Crystal; Space group; System; Method; Remark; Atomic volume [Å^3/atom]; experiment
tetragonal Ca₂NbPt₄Ge₃; P-4m2, #115; -; DFT (r2SCAN); -; 19; -
3R-MoSe2; R3m; -1.6% uniaxial strain along [0001]; GFN1-xTB (tight binding); doubtful: it relaxed to a cell whose proportions differ from the given one's by over 8%; 20; -
triclinic NaSr₂InI₂Br₄; P1, #1; -; DFT (LDA); -; 36; -
rhombohedral MgCd₆S₇; R3m, #160; -0.75% isotropic strain within the (0001) plane; DFT (r2SCAN); -; 25; -
(H3O)LiSO4; Pna21; -; DFT (r2SCAN); -; 10; -
Mg2BiS; R-3m; -; AM05; -; 23; -
monoclinic SrFeTeO₆; C2, #5; -; hybrid DFT (HSE06); -; 14; -
orthorhombic Ta₂Ir₅Co; Amm2, #38; -; PET-OMat-S (machine-learned potential); -; 15; -
rock-salt LaN; -; -; hybrid DFT (HSE06); -; 18; volume = 18.62 Å³/atom (diffraction)
rhombohedral ordered Cd₀.₅Hg₀.₅S; R-3m, #166; -; r²SCAN+D3(BJ); -; 26; -
tetragonal La₅AuAl₁₉; I4mm, #107; -; DFT (r2SCAN); -; 21; -
rhombohedral Li₂Cd₂PSb; R3m, #160; -; DFT (PBEsol); -; 21; -